First-principles data

We ran r2SCAN+rVV10 shifted to the HSE06 gap on WO2F2 (Cmcm) and found that its refractive index at long wavelengths is 1.98, its electronic permittivity is 3.92, its refractive index at 589 nm is 2.03, its birefringence at long wavelengths is 0.310, its birefringence at 589 nm is 0.347 and its Abbe number is 29.
When Nb5RuSiGe (Pmm2, No. 25) (1 + 1 superlattice) is calculated with r2SCAN+D3(BJ)-ATM, the density of states within about 0.4 eV of the Fermi level is 0.488 states/eV per atom.
When PbBi2Nb2O9 (Cmc21) (at 300 K) is calculated with DFT (r2SCAN), the lattice thermal conductivity (a) is 1.0 W/(m K), the lattice thermal conductivity (b) is 1.4 W/(m K) and the lattice thermal conductivity (c) is 1.5 W/(m K).
We ran r2SCAN + spin-orbit coupling on hole carriers in BaZrO3 (I4/mcm, No. 140) and found that its Seebeck coefficient at 900 K (doping 1e+18 per cm³) is 856 μV/K, its Seebeck coefficient at 900 K (doping 1e+19 per cm³) is 658 μV/K, its Seebeck coefficient at 900 K (doping 1e+20 per cm³) is 459 μV/K and its Seebeck coefficient at 900 K (doping 1e+21 per cm³) is 262 μV/K.
When AgPdF6 (P-1) is calculated with DFT (r2SCAN), the volume is 13.3 Å³ per atom. In experiments on it, the volume is 13.19 Å³/atom (diffraction).
We ran DFT (r2SCAN) on Sb on Si's site next to Zn on Si's site in diamond cubic Si (Fd-3m) and found that its binding energy (positive if they attract) (Sb_Si(+1) + Zn_Si(-1) → Sb_Si–Zn_Si(0)) is 0.88 eV and its binding energy (positive if they attract) (Sb_Si(+1) + Zn_Si(-2) → Sb_Si–Zn_Si(-1)) is 1.17 eV.
When a-Al2O3 covered by MoPb is calculated with DFT (r2SCAN) (remark: a learned potential made the glass; this method failed a lab check: effective work function on HfO₂), the effective work function is 4.21 eV.
When TlRu(PO4)2 (R-3, No. 148) is calculated with DFT (r2SCAN), the net magnetic moment is 0.00 μB per atom.
When La3TiN4 (Pmn21, No. 31) is calculated with DFT (r2SCAN), the magnetisation is 0.062 T and the spin polarisation at Fermi level is 52 %.
We ran r2SCAN with HSE06 band edges on In on Sc's site in ScInS2 (R-3m) (in the growth that favours it most) and found that its formation energy with Fermi level at valence band top (charge 0) is 0.50 eV.
We ran r2SCAN+rVV10 on Rb2KCd2Cl7 (I4/mmm, No. 139) and found that its electrons per atom (filled shells, Cl 3p) is 5.7 and its band centre from the valence band top (filled shells, Cl 3p) is -1.26 eV.
We ran hybrid DFT (HSE06) on a Ti substitutional on Nb in Li3NbO4 (I-43m, No. 217) (remark: further charges may be stable) and found that its transition level above valence band (+2/+1) is 0.92 eV, its transition level below conduction band (+2/+1) is 4.72 eV, its transition level above valence band (+1/-1) is 1.35 eV and its transition level below conduction band (+1/-1) is 4.30 eV.